Formula; Symmetry; Case; experimental value; Theory; Remark; Result
Sc3AlN4; C2/m; -; -; PBEsol; -; "lowest Γ-point phonon frequency excluding acoustic modes (imaginary reported as negative) 200.3 cm^-1; directionally averaged lattice thermal conductivity κ_L at 300 K 15.80 W/m-K; isotropic average of the lattice thermal conductivity tensor at 300 K in the absence of isotopic disorder 15.80 W/m-K"
CaMgYZn; P4mm; -; -; HSE06; doubtful: it includes the strain energy of another functional's geometry; enthalpy of formation -0.19 eV atom⁻¹
Tl5MnCl8; Cmmm; -; -; r²SCAN+U+rVV10; -; ΔE to next VB (same spin) 0.00 eV
skutterudite NiSb3; -; -; -; r²SCAN; -; "unscreened Drude plasma energy 3.79 eV; lowest plasmon energy 16.29 eV; localised surface plasmon Q factor (−ε_1/ε_2) for 633 nm light 0.08; solar absorptance α_s (opaque) 41 %; T_vis of a 10 nm film 18 %; avg. Im ε_inter for λ from 800 to 2500 nm 28"
Al2Ge2O7; C2/m; -; -; r²SCAN; doubtful; hole effective mass m_h* harmonically averaged over directions 1.770 m_e
CoNb3P6O24; P1; -; -; r²SCAN+U; -; "zz component of the Co electric-field-gradient tensor in its principal axis system 21.2 ×10²¹ V/m²; EFG asymmetry parameter η at the Co site 0.18; Co NQCC (absolute value) 215 MHz; max. NQR freq. (Co) 45.9 MHz"
BiNd3Tl4S8; R-3m; -; -; r²SCAN+rVV10; -; "electron DOS mass m_de 0.78 m_e; conduction-band effective DOS at 300 K 1.7e+19 cm⁻³; energy offset of the second conduction band from the first 0.00 eV; hole effective mass 0.38 m_e; hole DOS mass m_dh 0.39 m_e; effective DOS N_v (T = 300 K) 6e+18 cm⁻³"
Fe4Co3Ni9; R-3m; Mo substituting for Fe (next to 3 Co and 9 Ni), 25% Mo; -; PBEsol; -; "length of lattice vector a 4.967 angstrom; lattice constant c 24.32 angstrom; average bond length at the dopant site (12 nearest neighbors) 2.494 angstrom; atomic volume change ΔΩ/Ω_0 2.320 %"
Ni5Ca; P6/mmm; (10-11) surface, terminated by half a plane of Ni, with Ni and CaNi2 beneath; -; r²SCAN; -; E_vac − E_F 4.07 eV
film of trigonal MgBr2(0001) on cubic InSb(110); -; -; -; r²SCAN+rVV10; -; "work of interfacial separation 0.137 J/m2; shortest nearest-neighbour distance across the interface 3.66 angstrom; interface dipole Δ -0.114 eV"
cesium metaphosphate (CsPO3); P21/c; -; -; perturbation theory (r²SCAN); -; ε_inf specified in the AMSET settings 2.5
ordered In0.75Ga0.25P; P-43m; substitutional O on the P site; -; r²SCAN with HSE06 band edges; -; "ε(1+/0) − E_v 1.20 eV; E_c − ε(1+/0) 0.37 eV; ε(0/1-) − E_v 1.26 eV; E_c − ε(0/1-) 0.31 eV"
monoclinic barium bismuthate; C2/m; +2% biaxial strain in the (001) plane; unstrained BaBiO3 (monoclinic distorted perovskite, C2/m): highest zone-centre phonon 570 cm⁻¹ (Raman scattering); PBEsol; without LO-TO splitting; ω_max(Γ) 457 cm^-1
VNbNa2S4; P-6m2; -; -; r²SCAN0; -; calculated VBM–CBM gap 1.36 eV
Ge7Si9; Pm; -; -; r²SCAN; -; calculated smallest direct gap 0.83 eV
Ni4LaSi; Cmmm; -; -; r²SCAN; metallic, and in good metals electrons carry most of the heat; "electronic thermal conductivity from the Wiedemann–Franz law at 300 K 28 W/m-K; Pugh ratio (K/G) 2.56; P-wave velocity V_P 5.35 km s⁻¹; sound velocity v_T (shear mode) 2.71 km s⁻¹; Debye velocity 3.04 km s⁻¹; Θ_D 374 K; minimal lattice thermal conductivity (k_min) 1.0 W/m-K"